Computed values

* SrV$_{3}$O$_{7}$ (Pmmn, orthorhombic): r2SCAN+U rate of change of the top mode's frequency with pressure -0.8 cm-1/GPa, Grüneisen parameter of the highest-frequency mode -0.03, lowest mode gamma of vibrations at 50 cm-1 or higher -1.1, B$_{0}$ 35 GPa
* ScCo2Sn (Fm-3m): DFT-r2SCAN rate of change of the top mode's frequency with pressure 3.1 cm-1/GPa, Grüneisen parameter of the highest-frequency mode 1.47, lowest mode gamma of vibrations at 50 cm-1 or higher 1.47, B$_{0}$ 126 GPa
* AgMnInTe$_{3}$ (Cm, monoclinic): r2SCAN+rVV10 rate of change of the top mode's frequency with pressure 7.5 cm-1/GPa, Grüneisen parameter of the highest-frequency mode 1.62, lowest mode gamma of vibrations at 50 cm-1 or higher -0.9, B$_{0}$ 43 GPa
* GdRe$_{4}$Si$_{2}$ (Pnnm, orthorhombic): DFT-r2SCAN rate of change of the top mode's frequency with pressure 3.1 cm-1/GPa, Grüneisen parameter of the highest-frequency mode 1.79, lowest mode gamma of vibrations at 50 cm-1 or higher 1.01, B$_{0}$ 251 GPa
* SrFe4Sb12 (Im-3): DFT-r2SCAN rate of change of the top mode's frequency with pressure 7.1 cm-1/GPa, Grüneisen parameter of the highest-frequency mode 1.98, lowest mode gamma of vibrations at 50 cm-1 or higher -2.3, B$_{0}$ 72 GPa [experimental value: bulk modulus 91 GPa (filled skutterudite, 300 K, high-pressure synchrotron powder XRD)]
* Lu2Pd2Pb (P4/mbm): DFT-r2SCAN rate of change of the top mode's frequency with pressure 3.2 cm-1/GPa, Grüneisen parameter of the highest-frequency mode 1.79, lowest mode gamma of vibrations at 50 cm-1 or higher 0.8, B$_{0}$ 96 GPa
* Cu2GaAlO4 (P-3m1): DFT-r2SCAN rate of change of the top mode's frequency with pressure 4.8 cm-1/GPa, Grüneisen parameter of the highest-frequency mode 1.05, lowest mode gamma of vibrations at 50 cm-1 or higher -1.8, B$_{0}$ 173 GPa
* Sn$_{7}$Te$_{10}$ (R-3m, rhombohedral): r2SCAN+rVV10 rate of change of the top mode's frequency with pressure 0.9 cm-1/GPa, Grüneisen parameter of the highest-frequency mode 0.20, lowest mode gamma of vibrations at 50 cm-1 or higher -0.1, B$_{0}$ 31 GPa
* PrCoSi (P4/nmm, tetragonal): r2SCAN+rVV10 rate of change of the top mode's frequency with pressure 3.4 cm-1/GPa, Grüneisen parameter of the highest-frequency mode 0.60, lowest mode gamma of vibrations at 50 cm-1 or higher 0.3, B$_{0}$ 63 GPa
* CaNb$_{3}$O$_{6}$ (Immm, orthorhombic): DFT-r2SCAN rate of change of the top mode's frequency with pressure 4.6 cm-1/GPa, Grüneisen parameter of the highest-frequency mode 1.26, lowest mode gamma of vibrations at 50 cm-1 or higher 0.4, B$_{0}$ 182 GPa
* GaTeCl (Pnnm, orthorhombic): r2SCAN+rVV10 rate of change of the top mode's frequency with pressure -0.9 cm-1/GPa, Grüneisen parameter of the highest-frequency mode -0.05, lowest mode gamma of vibrations at 50 cm-1 or higher -0.08, B$_{0}$ 20 GPa
* Sc$_{5}$Ti$_{3}$N$_{8}$ (R-3m, rhombohedral): DFT-r2SCAN rate of change of the top mode's frequency with pressure 3.2 cm-1/GPa, Grüneisen parameter of the highest-frequency mode 1.15, lowest mode gamma of vibrations at 50 cm-1 or higher 1.15, B$_{0}$ 243 GPa